crystal; symmetry; case; functional; result; lab value
AgAlS2; P3m1; -2.4% biaxial strain in the (11-20) plane, other dimensions held; HSE12; calculated Eg (direct) 3.567 eV; unstrained AgAlS2 (I-42d): band gap = 3.13 eV (single crystal, room-temperature gap)
thionyl fluoride; #14; under 1 GPa pressure; LDA; calculated Eg (direct) 4.867 eV; -
ordered NaNbSe1.5S0.5; #156; -; DD-r2SCANH; calculated Eg (direct) 1.664 eV; -
Rb2AuBi; Cmcm; on the lattice of Rb2AgBi; HSE06; calculated Eg (direct) 1.349 eV; -
Ba3As2P4N8O6; #2; +1.2% uniaxial deformation along [001]; r2SCANh; "calculated Eg (direct) 5.180 eV; strain energy 0.997 meV per atom; uniaxial stress (+ tensile, − compressive) 1.954 GPa"; -
K2SrZn2S4; C2/m; -; HSE06; calculated Eg (direct) 3.263 eV; -
BiAs2SbSe2Te4; #6; -; HSE06; calculated Eg (direct) 0.595 eV; -
NaLiTeO4; I-4; -; r²SCAN; calculated Eg (direct) 3.744 eV; -
GaBP2; #115; -1.6% uniaxial deformation along [100]; HSEsol; calculated Eg (direct) 1.253 eV; -
ordered Mg0.125Cd0.5Zn0.375S; #156; +1.6% uniaxial deformation along [0001]; PBEsol; calculated Eg (direct) 1.165 eV; -
niobium oxide dibromide; #12; -; DD-r2SCANH; calculated Eg (direct) 2.162 eV; -
MoZn3O6; #146; +2% equibiaxial strain in (0001); r²SCAN; calculated Eg (direct) 2.246 eV; -
LaCaNaBr6; #143; under biaxial strain of -2.25% in the (11-20) plane, other dimensions fixed; SCAN0; calculated Eg (direct) 5.979 eV; -
Pb4HgS3Se2; R3m; -; HSE06; calculated Eg (direct) 1.092 eV; -
SrCa3S4; P4/mmm; -; LC-ωPBE; calculated Eg (direct) 8.387 eV; -
Li6UO6; R-3m; -; HSE06; calculated Eg (direct) 4.117 eV; -
ordered BaS0.25Se0.75; #123; -; HSE06; calculated Eg (direct) 2.825 eV; -
XeC2O4F2; #12; under 3 GPa pressure; DD-RSH-CAM; calculated Eg (direct) 7.454 eV; -
Ga6P2As3Sb; #115; -; LDA; calculated Eg (direct) 0.468 eV; -
ordered Cs0.5K0.5LaO2; #187; -; DD-RSH-CAM; calculated Eg (direct) 5.785 eV; -
ordered Cs0.5K0.5Se0.5S0.5; #156; -; PBE0; calculated Eg (direct) 3.071 eV; -
tellurium trioxide; #40; -; r2SCAN+D3(BJ); calculated Eg (direct) 1.154 eV; -
silver aluminum oxide; #33; -0.5% equibiaxial strain in (001); HSE06; "calculated Eg (direct) 2.651 eV; optical transition energy (median) 10.04 eV"; -
barium silicofluoride (001) surface; #225; film thickness 12.8 Å; HISS+SOC; calculated Eg (direct) 9.452 eV; -
KLiCdS2; C2/m; -; HSE06; "calculated Eg (direct) 2.998 eV; directional harmonic mean hole mass ⟨1/mh*⟩⁻¹ 0.809 m0"; -
Pb2ZrSnO6; Pmm2; +2% biaxial strain in the (001) plane, other dimensions held; DD-RSH-CAM; calculated Eg (direct) 4.531 eV; -
CrO2Cl2; #4; -; LC-ωPBE; calculated Eg (direct) 9.096 eV; -
In4HgSb4Se; #160; -; PBE0; calculated Eg (direct) 0.725 eV; -
MgTa2O6; P42/mnm; -1.5% biaxial strain in the (001) plane; DSH; calculated Eg (direct) 5.502 eV; MgTa2O6 (P42/mnm): optical gap = 4.28 eV (at an unstated temperature, from the absorption edge in transmission, on a single crystal)
Al5P4As; I-4m2; -3.6% uniaxial strain along [100]; HSE06; calculated Eg (direct) 2.091 eV; -
NaBiS2; R3m; -; PBEsol; calculated Eg (direct) 1.523 eV; NaBiS2 (alloy, Fm-3m): band gap = 1.4 eV (nanostructure, optical absorption)
scandium niobate; #141; -; SCAN; calculated Eg (direct) 3.989 eV; ScNbO4 (monoclinic wolframite-type, P2/c): band gap = 4.8 eV (powder, UV-vis diffuse reflectance)